When the magnesium beryllium hydride MgBe$_{2}$H$_{6}$ [C2] is calculated with r²SCANh, the volume is 9.4 Å³/atom.
We ran HSE06+D3 on Hg$_{2}$P$_{2}$Se$_{6}$ [R$\bar{3}$] and found that its volume is 23.9 Å³/atom. As measured, Hg2P2Se6 (C2/c) has a volume of 25.06 Å³/atom (diffraction).